SrHfO3 (Pnma): calculated and measured properties

Heat capacity at 300 K: calculated: a learned potential, quasi-harmonic to first order, at constant pressure, on a structure that the potential relaxed and DFT didn't 103 J/(K mol SrHfO3) | experiment: 103.9 J/(mol K) (heat capacity, 300 K)
Lattice thermal conductivity at 300 K: calculated: Boltzmann equation in PET-MAD, on a structure that the potential relaxed and DFT didn't, by the Boltzmann equation in a learned potential 4.3 W/(m K) | experiment: 5.125 W/(m K) (thermal conductivity, polycrystal, 300 K); 4.54 W/(m K) (thermal conductivity, orthorhombic perovskite, ceramic, 298 K, 91% dense, laser flash)
Thermal expansion at 300 K: calculated: a learned potential, quasi-harmonic to first order, on a structure that the potential relaxed and DFT didn't 7.4 10⁻⁶/K | experiment: 11.3 10⁻⁶/K (perovskite, polycrystal, 300 to 1200 K)